Measured properties

WO3 (P6/mmm, 12 atoms per cell, powder, diffraction) | experimental | unit cell volume 179.8 Å³, or 14.99 Å³ per atom
TbB3O6 (C2/c, Z = 4, 293 K, diffraction) | experimental | unit cell volume 388.7 Å³, or 9.72 Å³ per atom
Rb2SiF6 (Fm-3m, 36 atoms per cell, powder, Debye-Scherrer X-ray diffraction) | experimental | unit cell volume 601.2 Å³, or 16.70 Å³ per atom
Ru (P63/mmc, 2 atoms per cell, single crystal, 293 K, X-ray diffraction) | experimental | unit cell volume 27.15 Å³, or 13.57 Å³ per atom
TiRuP (ordered Fe2P type, P-62m, Z = 3) | experimental | unit cell volume 122.7 Å³, or 13.64 Å³ per atom
Cs2ZrCl6 (cubic, Fm-3m, Z = 4) | experimental | unit cell volume 1127 Å³, or 31.31 Å³ per atom
MgKP3O9 (benitoite type, P-6c2, Z = 2) | experimental | unit cell volume 369.2 Å³, or 13.19 Å³ per atom
ZnAu3 (Cmce, Z = 8, diffraction) | experimental | unit cell volume 520.2 Å³, or 16.26 Å³ per atom
RbMnBr3 (P63/mmc, Z = 2, diffraction) | experimental | unit cell volume 314.3 Å³, or 31.43 Å³ per atom
BaB6 (cubic, Pm-3m, 7 atoms per cell) | experimental | unit cell volume 78.9 Å³, or 11.27 Å³ per atom
CrF4 (C2/c, 80 atoms per cell, diffraction) | experimental | unit cell volume 993.4 Å³, or 12.42 Å³ per atom
Au3Sb4Y3 (I-43d, Z = 4, X-ray diffraction) | experimental | unit cell volume 946.4 Å³, or 23.66 Å³ per atom
Nb6F15 (Im-3m, Z = 2, X-ray diffraction) | experimental | unit cell volume 549.4 Å³, or 13.08 Å³ per atom
Cu (fcc, Fm-3m, 4 atoms per cell) | experimental | unit cell volume 47.23 Å³, or 11.81 Å³ per atom
Lu7Te (Cmcm, 32 atoms per cell, diffraction) | experimental | unit cell volume 908.3 Å³, or 28.38 Å³ per atom
RbFeCl3 (CsNiCl3 type, P63/mmc, 10 atoms per cell) | experimental | unit cell volume 259.9 Å³, or 25.99 Å³ per atom